formula & space group & case & method & result & observed \\
\hline
iridium(IV) fluoride & Fdd2 & at a pressure of 5 GPa & r2SCAN & longest center-to-vertex distance in the Ir coordination polyhedron 1.992 Å; relative volume variation -8.684 % & - \\
CaAuSi & P6$_3$/mmc & - & r2SCAN & volume-normalized absorption cross section of a small nanosphere in water (400–700 nm) 29 μm²/μm³; volume-normalized absorption cross section of a small nanosphere in water (700–1350 nm) 7.0 μm²/μm³ & - \\
C$_{12}$H$_8$Cl$_2$FeO$_4$S$_8$ & P$\bar{1}$ & - & r2SCAN+rVV10 & mean atomic volume 13.9 Å3/atom & volume 14.22 Å³/atom (170 K, diffraction) \\
Ta$_3$MoFe$_2$ & P4/mmm & - & r2SCAN & unscreened Drude ħω_p 3.62 eV; smallest principal value of unscreened ħω_p 2.52 eV; first (lowest) plasmon energy 21.90 eV; fraction of incident sunlight absorbed by an opaque specimen 39 %; fraction of daylight transmitted by a 10-nm-thick film 13 %; energy width ΔE of the hyperbolic window 0.00 eV & - \\
BaMgO$_2$ & Cmcm & - & r2SCAN & compression modulus 94 GPa & - \\
cubic boron nitride & - & uniaxially strained by +2.4% along [111] & non-SCC DFTB (tight binding) & calculated E$_{gap}$ 7.85 eV & unstrained BN (zincblende, F-43m): band gap 6.4 eV (300 K, indirect) \\
Sr$_2$AlGe$_2$ & C2/m & - & r2SCAN & mean Bader effective charge Q$_B$ of Sr 1.33 e; mean Bader effective charge Q$_B$ of Al 0.75 e; mean Bader effective charge Q$_B$ of Ge -1.71 e & - \\
ZnIrAsO$_6$ & P$\bar{3}$1c & calculated at 600 K & r2SCAN & 50% thermal conductivity accumulation frequency at 100 nm grain size 78 cm^-1; 90% thermal conductivity accumulation frequency at 100 nm grain size 266 cm^-1 & - \\
Na4In3RhSe8 & R-3m & - & r2SCAN & mean atomic volume 23.2 Å3/atom & - \\
Co$_2$AlO$_4$ & Imma & - & r2SCAN & net spin moment 0.00 Bohr magnetons per atom & - \\
Cd$_4$SeS$_3$ & Pmn2$_1$ & - & r2SCAN+rVV10 & mean Bader basin volume V$_{Bader}$ of Cd 20.9 Å³; mean Bader basin volume V$_{Bader}$ of Se 34.1 Å³; mean Bader basin volume V$_{Bader}$ of S 29.8 Å³ & - \\
CaZnSn$_2$ & Cmc2$_1$ & - & r2SCAN & mean atomic volume 26.7 Å3/atom & - \\